Computed values

DD-RSH-CAM predicts that rhombohedral hexalithium uranate in R-3m (uniaxially strained by +2% along [1-100]) has a calculated bandgap of 6.55 eV.

r2SCAN meta-GGA gives orthorhombic Ir2CoW in Amm2 a calculated bandgap of 0.00 eV.

r2SCAN meta-GGA gives orthorhombic ZnRhMg2 in Cmcm a calculated bandgap of 0.00 eV.

HSE06+D3 gives trigonal magnesium telluride in P-3m1 a calculated bandgap of 2.82 eV. Experiment gives MgTe (F-43m) a band gap of 3.6 eV.

HSE06 hybrid DFT predicts that Li3BiZn2O6 in P3112 has a calculated bandgap of 3.16 eV.

r2SCAN meta-GGA predicts that monoclinic Al5GaAg6 in C2/m has a calculated bandgap of 0.00 eV.

HISS+SOC predicts that monoclinic PbCdCu2S2Se2 in C2 (keeping the Cu2CdGeS2Se2 lattice) (remark: doubtful) has a calculated bandgap of 0.76 eV.

vdW-DF3-opt2 gives rhombohedral Tl4CdSb4Se in R3m a calculated bandgap of 0.00 eV.

r2SCAN meta-GGA gives hexagonal Zn3IrNi2Zr3 in P-62m a calculated bandgap of 0.00 eV.

an optimally tuned hybrid with spin-orbit coupling predicts that epsilon-Ag2V4O11 in C2/m has a calculated bandgap of 2.65 eV. Measurements on Ag2V4O11 (C2/m) find a band gap of 2.1 eV (nanostructure, UV-vis absorption).

DSH gives rhombohedral rubidium hexachlorostannate in R-3 a calculated bandgap of 5.86 eV. Experiment gives Rb2SnCl6 (Fm-3m) an optical gap of 4.42 eV (powder, diffuse reflectance).

HSE06 hybrid DFT gives Ac3TaO7 in Cmcm a calculated bandgap of 5.24 eV.

HSE06 hybrid DFT gives monoclinic Ni3Te2 in C2/m a calculated bandgap of 0.00 eV.

HSE06 hybrid DFT gives cubic Ti3Zn2O8 in P4_332 a calculated bandgap of 4.49 eV.

r2SCAN+rVV10 predicts that BaY2Te4 in Pnma has a calculated bandgap of 1.08 eV.

HSE06 hybrid DFT predicts that monoclinic PdH2S4O14 in P2_1/c has a calculated bandgap of 3.43 eV.

HSE06 hybrid DFT gives triclinic V2HfCeO6 in P1 a calculated bandgap of 2.05 eV.

HSE06 hybrid DFT gives monoclinic Cs4HClF2 in P2/m a calculated bandgap of 4.37 eV.

r2SCAN-L predicts that rhombohedral In2YNaI6 in R3 has a calculated bandgap of 2.91 eV.

HSE06 hybrid DFT gives monoclinic NbFeAgLiO5 in C2 a calculated bandgap of 3.01 eV.

HSE06 hybrid DFT predicts that tetragonal HfCaLi2F8 in I-4 has a calculated bandgap of 9.47 eV.

vdW-DF-C09 predicts that tetragonal MgBaPF in P4/nmm has a calculated bandgap of 1.82 eV.

evGW0 gives orthorhombic Li2KAs in Pmmn a calculated bandgap of 2.04 eV.

HSE06+D3 gives monoclinic Sn2GeWSe5 in Pc a calculated bandgap of 1.25 eV.